Calculated properties

Sb2SiS4F4 (space group C2); r²SCAN+rVV10; formation energy per atom: -1.64 eV/atom
SnTlS2 (space group P-3m1); PBEsol with the coupling to phonons; Sommerfeld coefficient: 7.75 mJ/(mol K²)
TiTaRuAl (space group P4mm); PBEsol; D(E) averaged from about 0.2 eV below to about 0.2 eV above E_F: 1.093 states/eV per atom; Fermi velocity averaged over the Fermi surface: 2.520 10⁵ m/s; Hill-averaged shear modulus G_H: 65.44 GPa; E_VRH: 172.7 GPa; second-order elastic constant C11: 315.4 GPa; second-order elastic constant C12: 92.76 GPa
BaMg2Se3 (space group Immm); r²SCAN+rVV10; formation energy per atom: -1.75 eV/atom
ordered Sn0.25Si0.75 (space group Fmm2), ε_biax = +0.5% in the (001) plane; PBEsol; Hill-averaged shear modulus G_H: 34.26 GPa; E_VRH: 87.90 GPa; E(ε) − E(0): 0.440 meV per atom; average of the two in-plane principal stresses (tension taken as positive): 0.632 GPa; Poisson's ratio (Voigt–Reuss–Hill average): 0.283; v_L (polycrystal): 5.753 km s⁻¹
Mo2W (space group Fmmm), (100) surface, 7.8 Å thick film; PET-OMat-S (machine-learned potential); surface energy per unit area: 3.46 J m⁻²
YPd2Si2 (space group I4/mmm); phonons alone in r²SCAN, at 300 K; electronic mean free path ℓ at T = 300 K calculated with r²SCAN: 8.5 nm
Ca3Sr2B3N6 (space group Fmmm); r²SCAN+rVV10; calculated density: 3.34 g/cm^3; formation energy with respect to competing phases: 18 meV per atom; crystal binding energy relative to isolated atoms: 5.47 eV/atom; density of states at the Fermi level: 0.41 per eV per atom
Al8HgAs9 (space group I-4m2); r2SCAN; magnetic moment: 0.00 μB per atom
CoRuSi2 (space group P4/mmm); PET-OMat-S (machine-learned potential); bulk elastic modulus: 223 GPa
S18Cl2 (space group C2); r²SCAN+D4; cell volume per atom: 26.6 Å³ per atom
ReCrO4F2 (space group P1); PET-OMat; MLIP-predicted thermal pressure coefficient αK_T at 300 K: 1.55 MPa/K
otavite (CdCO3) (space group R-3c), +0.75% uniaxial strain along [0001]; PBEsol; minimum optical phonon frequency ω_min at the Γ point (imaginary modes negative): 88.05 cm-1; average κ_L at 300 K: 3.891 W m⁻¹ K⁻¹; κ_L,c(300 K): 3.701 W m⁻¹ K⁻¹; Tr(κ_L)/3 at 300 K with zero isotopic mass variance: 3.929 W m⁻¹ K⁻¹
Fe3La4O12 (space group P-1); r²SCAN+U; theoretical bandgap: 0.31 eV
Be5K2H12 (space group C2); r2SCAN; formation energy per atom: -0.18 eV/atom
monoclinic ThC2; r²SCAN+rVV10; cell volume per atom: 15.5 Å³ per atom; vs experiment: volume 14.69 Å³/atom (diffraction)
Hg3Na2KSb3 (space group P-62m); HSEsol; formation energy per atom: -0.30 eV/atom
ZnMn (space group Pm-3m), (110) surface, 8.3 Å thick film; PBEsol; electron work function: 4.77 eV
Pb2Mg2LaK (space group P4/nmm); r2SCAN; magnetic moment: 0.00 μB per atom
MgCdBeS3 (space group P3m1); PBE; harmonic average of the effective mass of holes over crystal directions: 0.535 mₑ
GaTlTe2 (space group I4/mcm); PBEsol, on the structure from r²SCAN+rVV10; optical dielectric constant ε_∞ (PBEsol): 14.47
SrLiSb (space group Pnma); r2SCAN; formation energy per atom: -1.14 eV/atom
U5O13 (space group Pmmm); r²SCAN+U; formation energy per atom: -3.35 eV/atom
double perovskite Ba2YSbO6 (space group Fm-3m); HSE06; theoretical direct band gap: 5.84 eV
Li4Re4O7SF16 (space group Pm), gap: HSE06, wavelength: 589, thickness: 500; r²SCAN with independent particles and HSE06's gap, where absorption reaches 1 per μm; E(α = 1 μm⁻¹): 3.04 eV
CuScS2 (space group P3m1); r²SCAN+D4; formation energy per atom: -1.51 eV/atom
Fe7O8 (space group R-3m), uniaxial strain ε = -1.5% along [0001]; PET-OMat-S (machine-learned potential); cell volume per atom: 10.9 Å³ per atom
CaSO4·2H2O (space group C2/c); r²SCAN+D3; formation energy per atom: -1.75 eV/atom; vs experiment: formation enthalpy -2021.1 kJ/mol for CaSO4(H2O)2 (gypsum, 298 K)
antifluorite Li2S (space group Fm-3m), at 5 GPa; PBE; bulk elastic modulus: 59 GPa; vs experiment: Li2S (Fm-3m) at ambient pressure: bulk modulus 52 GPa
NiAsSe (space group P213); PBEsol with the coupling to phonons; Sommerfeld coefficient: 4.26 mJ/(mol K²)
NbNaTe2 (space group P63/mmc), temperature: 600, bands: hse06, doping: 20; Boltzmann transport at a constant relaxation time (r²SCAN's bands fitted to HSE06's, with spin-orbit coupling); constant-relaxation-time thermoelectric power for 10²⁰ electrons/cm³ at 600 K: -269 μV K⁻¹; conductivity effective mass at an electron concentration of 10²⁰ cm⁻³ and 600 K: 0.60 mₑ; N_v*K* for electrons (n = 10²⁰ cm⁻³, T = 600 K): 5.4; power factor S²σ at optimal electron doping at 600 K for a relaxation time of 10 fs: 46.5 μW/(cm K²); (S²σ)_max for electron doping along the highest-PF axis (CRTA, τ = 10 fs, T = 600 K): 55.9 μW/(cm K²); peak σS² along the most favorable axis relative to σS² along the least favorable axis at equal n-type doping (600 K): 1.4
NbO2Cl (space group P21/m); r²SCAN+rVV10; magnetic moment: 0.00 μB per atom